r2SCAN+U run on Y₃Mn₂Sb₃O₁₄ (R3̄m) finished: C11 = 307 GPa, C12 = 111 GPa, C13 = 118 GPa, C33 = 266 GPa, C44 = 101 GPa, C14 = -3.0 GPa
r2SCAN+D3(BJ)-ATM run on NaTaN₂ (I4̄2d), neutral native tantalum interstitial (Taᵢ), periodic cell with 32 atoms finished: net magnetic moment of the simulation cell (spin only) = 0.993 Bohr magnetons, maximum spin magnetic moment on a single atom = 0.104 Bohr magnetons
DFT (PBE) run on rynersonite (calcium metatantalate) finished: enthalpy of formation = -3.01 eV atom⁻¹
r2SCAN meta-GGA run on Pd₆AgZn (C2/m) finished: intensity reflection coefficient at 450 nm = 57 %, intensity reflection coefficient at 550 nm = 63 %, intensity reflection coefficient at 633 nm = 65 %, intensity reflection coefficient at 650 nm = 65 %
r2SCAN meta-GGA run on amorphous TiO2, C on Ti's site, mean over sites, Fermi level at the valence band's top, against graphite and ω-Ti (remark: the same calculation in HSE06 failed its lab check; a learned potential made the glass) finished: ΔHf of the defect, charge state +1 = 5.81 eV, ΔHf of the defect, charge state 0 = 6.27 eV, ΔHf of the defect, charge state -1 = 9.09 eV, ΔHf of the defect, charge state -2 = 12.10 eV
r2SCAN with spin–orbit coupling run on MnNi₆Al (P4/mmm) finished: spin part of the magnetisation = 0.85 T [measured: MnNi6Al (alloy, Pm-3m): saturation moment per atom = 0.4662 μB (vibrating sample magnetometer down to 4.2 K)]
r2SCAN+rVV10 with HSE06 band edges run on P-3m1 Ge2Sb2Te5(0001) on Cc Cu2SiS3(010) finished: valence band offset Ev(film) − Ev(substrate) = 0.476 eV, conduction band offset Ec(film) − Ec(substrate) = -1.70 eV
r2SCAN meta-GGA run on ZrNi₂Si₂ (I4/mmm), neutral silicon monovacancy (VSi), under silicon-rich conditions finished: unrelaxed formation energy E_f = 3.27 eV, variation of the total magnetic moment = 0.0 Bohr magnetons
r2SCAN+U+rVV10 run on CsCo₂PdBr₈ (R3̄) finished: valence band edge splitting ΔEv between spin channels = 0.41 eV, energy of the other spin channel's band edge above the conduction band minimum = 0.25 eV
HSE06 hybrid DFT run on Ca2Nb2O7 (P21), (100) surface, ending in O over Nb, O and NbO, from the bulk band edges finished: surface electron affinity χ = 2.75 eV
r2SCAN+rVV10 run on C₃H₅CdNO₂S (P2₁2₁2₁) finished: formation energy relative to the convex hull = 152 meV atom⁻¹, energy of cohesion = 4.35 eV atom⁻¹, density = 3.07 g/cm³
r2SCAN meta-GGA run on Ba2SrGa2Al3 (P63/mmc) finished: intensity reflection coefficient at 450 nm = 51 %, intensity reflection coefficient at 550 nm = 51 %, intensity reflection coefficient at 633 nm = 53 %, intensity reflection coefficient at 650 nm = 55 %